Reported measurements

## Li6Si2O7 (P-421m, 30 atoms per cell, diffraction)
Measured results
unit cell volume: 290.5 Å³

## Li3Fe2As3O12 (P21/c, 80 atoms per cell, diffraction)
Measured results
unit cell volume: 938.8 Å³

## TmBa2Cu3O6 (tetragonal, P4/mmm, 12 atoms per cell, oxygen-deficient)
Measured results
unit cell volume: 174.6 Å³

## U3Sb4 (I-43d, Z = 4, diffraction)
Measured results
unit cell volume: 756.6 Å³